Calculated properties

Crystal; Symmetry; Case; Functional; Result; measured
fluorite-type cobalt disilicide; -; +0.75% uniaxial strain along [001]; DFT-r2SCAN; "ρ_0λ within the basal plane 9.501 10⁻¹⁶ Ω m²; ρ × λ parallel to the c axis 9.292 10⁻¹⁶ Ω m²; strain-induced change in total energy 0.291 meV/atom; applied uniaxial stress (σ > 0 for tension) 1.032 GPa"; -
B2 Co1 Ge1 O6; R-3; double counting: following, kelvin: 600; PBEsol+DMFT at 600 K, paramagnetic; "paramagnetic DFT+DMFT gap 4.5 eV; maximum single-axis long-lived local moment of the paramagnetic phase from DMFT 2.9 μB; largest instantaneous local magnetic moment along one axis from DMFT 2.91 μB"; -
Be1 Br4 Ga2; P212121; -; r²SCAN+rVV10; "density 4.11 g/cm3; cohesive energy 3.04 eV atom⁻¹"; -
rhombohedral perovskite potassium niobium oxide; -; at 4 GPa; DFT-PBEsol; (V − V_0)/V_0 -2.610 %; -
Ga2 In1 N3; I-4m2; -; DFT-PBEsol; atomic volume 12.7 Å³/atom; -
Cd3 H4 O5; P-3m1; -; DFT-r2SCAN; clamped-ion permittivity ε_∞ computed with the r2SCAN functional 3.69; -
Bi1 Sc1 Te3; -; ultrathin sheet; DFT (LDA); calculated band gap 1.28 eV; -
Heusler ScPd2In; Fm-3m; -; DFT (LDA); lowest optical-branch frequency at the BZ center (negative for an imaginary mode) 99.96 cm⁻¹; -
MoSeS; P-3m1; +1.2% biaxial strain in the (0001) plane; revPBE; calculated band gap 0.56 eV; MoSeS (P3m1): band gap = 1.96 eV (film, 1 layer, 13 K, scanning tunnelling spectroscopy)
C2 Hf1 Nb1; I41/amd; -; DFT-PBEsol; "lowest optical-branch frequency at the BZ center (negative for an imaginary mode) 173.7 cm⁻¹; phonon-limited in-plane resistivity ρ_ab at 300 K 18.39 μΩ·cm; phonon-limited electrical resistivity ρ_c at 300 K 31.40 μΩ·cm; electron-phonon coupling constant λ 0.522; mean free path of electrons at 300 K 6.051 nm"; -
La1 Rh2 Zn3; P6/mmm; -; DFT-r2SCAN; "density 8.58 g/cm3; cohesive energy 3.78 eV atom⁻¹; DOS at E_F 0.49 per eV per atom"; -
C1 V1 W1; Pmn21; -; PW91; mean density of states in a window of roughly ±0.2 eV centred on E_F 0.517 states/eV per atom; -
(10-10) α-nickel monosulfide surface; -; 5.9 Å film; DFT-PBEsol; surface formation energy 0.53 J/m2; -
calcium fluorosilicate (CaSiF6); Fm-3m; -; DFT-PBEsol; "mean electronic dielectric constant ε_∞ 1.849; isotropically averaged refractive index n(λ → ∞) 1.360; refractive index difference n_e − n_o 0.000"; -
Ca1 Cd1 Cl4; C2/m; ultrathin sheet, 1 layer; PBE+D3(BJ); cleavage energy 0.19 J/m2; -
potassium ferrite (KFeO2); Immm; -; r²SCAN+U; atomic volume 16.6 Å³/atom; KFeO2 (Pbca): volume = 15.55 Å³/atom (diffraction)